By experiment, one obtains for TcAl12 (WAl12 type, Im-3, 26 atoms per cell) a unit cell volume of 426.6 Å³.
Measurements on Mg3Nd (fcc, Fm-3m, Z = 4, beta' precipitate in Mg-Nd alloy) yield a unit cell volume of 398.7 Å³.
By experiment, one obtains for Bi2O3 (P21/c, 20 atoms per cell, diffraction) a unit cell volume of 330.2 Å³.
By experiment, one obtains for K2Sb2SO4F6 (P21/c, 60 atoms per cell, diffraction) a unit cell volume of 980.5 Å³.
By experiment, one obtains for CaCO3 (R-3c, hexagonal axes, Z = 6, diffraction) a unit cell volume of 365.6 Å³.
By experiment, one obtains for La5Ge4 (Pnma, Z = 4, diffraction) a unit cell volume of 1024 Å³.
Measurements on KLi6IrO6 (stuffed α-Li6UO6 type, R-3m, hexagonal axes, Z = 3) yield a unit cell volume of 413 Å³.
Measurements on C16H12O11U (P-1, Z = 2, 296 K, diffraction) yield a unit cell volume of 888.1 Å³.
Measurements on Cu3Mo2O9 (orthorhombic Pnma, Pnma, Z = 4, 300 K, diffraction) yield a unit cell volume of 771.7 Å³.
Measurements on Ti4Ir2O (Fd-3m, Z = 16, 298 K, powder X-ray diffraction) yield a unit cell volume of 1573 Å³.
By experiment, one obtains for PbO2 (β, rutile type, P42/mnm, Z = 2) a unit cell volume of 83.17 Å³.
By experiment, one obtains for ZnSiAs2 (chalcopyrite, I-42d, 16 atoms per cell, single crystal, 300 K, X-ray Bond method) a unit cell volume of 342.8 Å³.
By experiment, one obtains for YPtSn (Fe2P type, P-62m, Z = 3) a unit cell volume of 191 Å³.
By experiment, one obtains for Pa (bct, I4/mmm, 2 atoms per cell, 291 K) a unit cell volume of 50.42 Å³.
Measurements on ThNI (P4/nmm, 6 atoms per cell) yield a unit cell volume of 155.9 Å³.
Measurements on SrSnF6 (ordered ReO3 type, cubic, Fm-3m, 32 atoms per cell, form listed for 953 K and below) yield a unit cell volume of 634.7 Å³.
By experiment, one obtains for Mn4N (Pm-3m, Z = 1, 298 K) a unit cell volume of 57.38 Å³.
Measurements on InPd5P (P4/mmm, 7 atoms per cell, powder, Rietveld refinement) yield a unit cell volume of 107 Å³.
Measurements on P2Pd15 (R-3, hexagonal axes, 51 atoms per cell, diffraction) yield a unit cell volume of 747.4 Å³.
Measurements on Sc3As2 (Pnma, 20 atoms per cell, diffraction) yield a unit cell volume of 409.7 Å³.
Measurements on ZrGe2 (Cmcm, Z = 4, diffraction) yield a unit cell volume of 213.4 Å³.
By experiment, one obtains for Ho (hcp, P63/mmc, 2 atoms per cell, 298 K) a unit cell volume of 62.46 Å³.
By experiment, one obtains for NaSn (I41/acd, 64 atoms per cell, 295 K, diffraction) a unit cell volume of 1911 Å³.
Measurements on Pd5GaAs (tetragonal, P4/mmm, Z = 1) yield a unit cell volume of 107.2 Å³.
By experiment, one obtains for La2Ga12Pd (P4/nbm, Z = 2, diffraction) a unit cell volume of 580.3 Å³.
By experiment, one obtains for Nb (bcc, Im-3m, 2 atoms per cell, 293 K, hydrogen free) a unit cell volume of 35.96 Å³.
Measurements on CeOBr (P4/nmm, 6 atoms per cell) yield a unit cell volume of 128.2 Å³.
Measurements on PbSe (rock-salt, Fm-3m, 8 atoms per cell) yield a unit cell volume of 229.3 Å³.
Measurements on LiGaS2 (Pna21, Z = 4, powder X-ray diffraction) yield a unit cell volume of 318.8 Å³.
By experiment, one obtains for H3CN2O (P21/c, Z = 4, 296 K, diffraction) a unit cell volume of 235.9 Å³.
By experiment, one obtains for Rb2SiP4O13 (P-1, Z = 2, diffraction) a unit cell volume of 554.1 Å³.
Measurements on Cu2GeSe3 (Imm2, Z = 2) yield a unit cell volume of 257.6 Å³.